DFT results

Task: estimate the HSE06 result for orthorhombic Al$_{3}$B$_{2}$As$_{5}$ (Imm2) (on the lattice of Al3B2P5).
Answer: computed E$_{g}$ (direct) 0.780 eV

Q: What does DD-RSH-CAM give for trigonal Mg$_{4}$Zn$_{4}$S$_{7}$Se (P3m1) (-1.5% biaxial strain in the (10-10) plane)?
A: The computed E$_{g}$ (direct) is 3.793 eV.

Task: estimate the rVV10 result for triclinic C$_{16}$Co$_{2}$F$_{24}$S$_{8}$ (P$\bar{1}$).
Answer: computed E$_{g}$ (direct) 0.587 eV

Task: estimate the HISS result for orthorhombic GeF$_{2}$ (P2$_{1}$2$_{1}$2$_{1}$).
Answer: computed E$_{g}$ (direct) 6.185 eV

Task: estimate the HSEsol result for rhombohedral MgCdZnO$_{3}$ (R3m).
Answer: computed E$_{g}$ (direct) 2.002 eV, directionally averaged hole effective mass (harmonic mean) 0.988 m0, shear modulus (VRH average) 32.87 GPa, isotropic Young's modulus in the Voigt–Reuss–Hill (VRH) scheme 90.87 GPa, stiffness matrix element C11 174.1 GPa and stiffness matrix element C12 101.0 GPa

Q: What does HSE12 give for rhombohedral Pb$_{2}$CdSnTe$_{4}$ (R3m) (-1.5% uniaxial strain along [0001])?
A: The computed E$_{g}$ (direct) is 1.050 eV.

Q: What does DD-r2SCANH give for Ga3Al2N5 (I-4m2)?
A: The computed E$_{g}$ (direct) is 4.471 eV.
Experimentally, Al0.4Ga0.6N (alloy, wurtzite, P63mc) has a band gap of 4.22 eV (film, 295 K, optical transmission).

Task: estimate the HSE06 result for TaS2 (P21/c) (remark: doubtful).
Answer: computed E$_{g}$ (direct) 0.961 eV

Q: What does HSE06 give for cubic TiPtSi (F$\bar{4}$3m) (at 8 GPa)?
A: The computed E$_{g}$ (direct) is 2.737 eV.

Task: estimate the r2SCANh result for AgNCO (P21/m) (-1.5% uniaxial strain along [100]).
Answer: computed E$_{g}$ (direct) 4.319 eV

Q: What does HSE06 give for tetragonal B$_{5}$N$_{4}$Sb (I$\bar{4}$)?
A: The computed E$_{g}$ (direct) is 4.019 eV.

Task: estimate the GW (G₀W₀@r2SCAN) result for a sheet of Sn2SeTe (+1% biaxial strain in its plane).
Answer: computed E$_{g}$ (direct) 1.802 eV

Q: What does HSE06 give for Sb2Se2S (R3m)?
A: The computed E$_{g}$ (direct) is 0.536 eV and the directionally averaged hole effective mass (harmonic mean) is 0.275 m0.
As measured, Sb2Se2S (alloy, Pnma) has a band gap of 1.25 eV (nanostructure, optical absorption).

Task: estimate the r2SCAN result for zinc-blende AlP (F$\bar{4}$3m) (+3% biaxial strain in the (111) plane).
Answer: computed E$_{g}$ (direct) 3.172 eV
In experiments on unstrained AlP (zincblende, F-43m), the smallest direct gap is 3.62 eV (300 K, excitonic gap, photoluminescence).

Task: estimate the PBEsol result for hexagonal SrZnOS (P6$_{3}$mc).
Answer: computed E$_{g}$ (direct) 2.513 eV

Q: What does r2SCAN give for cubic CsPbBr$_{3}$ (-4.5% uniaxial strain along [001], other dimensions held)?
A: The computed E$_{g}$ (direct) is 1.686 eV.

Q: What does AM05 give for rhombohedral Sc$_{2}$PbTiO$_{6}$ (R3)?
A: The computed E$_{g}$ (direct) is 2.642 eV.

Task: estimate the HSE06 result for Cd6ZnS2Se5 (R3m) (-3.6% biaxial strain in the (0001) plane).
Answer: computed E$_{g}$ (direct) 1.474 eV

Task: estimate the HSE06 result for tetragonal Cs$_{3}$RbN$_{6}$Br$_{2}$ (P4).
Answer: computed E$_{g}$ (direct) 5.242 eV

Q: What does GW (G₀W₀@HSE06) give for CGe2Si5 (I-42m)?
A: The computed E$_{g}$ (direct) is 1.004 eV.

Task: estimate the HSE06 result for trigonal SrCu$_{2}$GeO$_{4}$ (P3$_{2}$21).
Answer: computed E$_{g}$ (direct) 2.210 eV and median of the optical transition energies 8.433 eV

Task: estimate the PBEsol result for an atomically thin sheet of As$_{2}$Se$_{3}$ (-1.2% biaxial strain in its plane).
Answer: computed E$_{g}$ (direct) 0.908 eV

Task: estimate the SOGGA result for cubic Cs$_{2}$RbPF$_{6}$ (Fm$\bar{3}$m).
Answer: computed E$_{g}$ (direct) 3.836 eV

Q: What does PBEsol give for trigonal RbKGeF$_{6}$ (P312)?
A: The computed E$_{g}$ (direct) is 5.933 eV.